DFT results

When C32H28Cu2N4O12 [P-1] is calculated with r2SCAN+rVV10, the volume is 9.4 Å³/atom.
We ran rVV10 on C10H20N6NiO8S2 [P-1] (under an applied pressure of 0.5 GPa) and found that its volume is 8.9 Å³/atom. As measured, C10H20N6NiO8S2 (P-1) at ambient pressure has a volume of 9.36 Å³/atom (293 K, diffraction).
When La3Mn2Ge7 [Cmmm] is calculated with DFT-r2SCAN, the volume is 21.4 Å³/atom.
We ran DFT-r2SCAN on In3Ge2 [P-3m1] and found that its volume is 26.6 Å³/atom.
When CuAlTe2 [Pm] (at 1 GPa) is calculated with PET-OMAD-S+D3(BJ) (machine-learned potential) (remark: doubtful), the volume is 22.4 Å³/atom.
We ran vdW-DF3-opt1 on Hf2Pd2GaBi [P-4m2] and found that its volume is 20.5 Å³/atom.
We ran PET-MAD-S 1.6+D3(BJ) (machine-learned potential) on MgCd2HgS4 [P3m1] and found that its volume is 24.5 Å³/atom.
We ran r2SCAN+D3(BJ) on 1T'-TaTe2 and found that its volume is 26.5 Å³/atom. Experiment gives it a volume of 26.32 Å³/atom (diffraction).
When KV2(P2O7)2 [P-1] is calculated with r2SCAN+U, the volume is 13.5 Å³/atom.
When Ba2SrCaS4 [P2/m] (+0.75% uniaxial strain parallel to [100]) is calculated with PET-OMAD-S (machine-learned potential), the volume is 28.1 Å³/atom.
When SrRh3O6 [P21/m] is calculated with DFT-PBEsol, the volume is 13.7 Å³/atom.
When CaY3Mg4 [P4/mmm] is calculated with DFT-r2SCAN, the volume is 28.5 Å³/atom.
We ran DFT-r2SCAN on PdHf8Ti15O48 [Cm] and found that its volume is 11.5 Å³/atom.
When LuAgSSe [R-3m] (-3% biaxial strain in the (11-20) plane) is calculated with PET-MAD-S 1.6 (machine-learned potential), the volume is 22.1 Å³/atom.
When C12H8N2O6S [P21] is calculated with r2SCAN+rVV10, the volume is 10.3 Å³/atom.
When LiTiWO4 [P4122] is calculated with r2SCAN+U, the volume is 11.2 Å³/atom.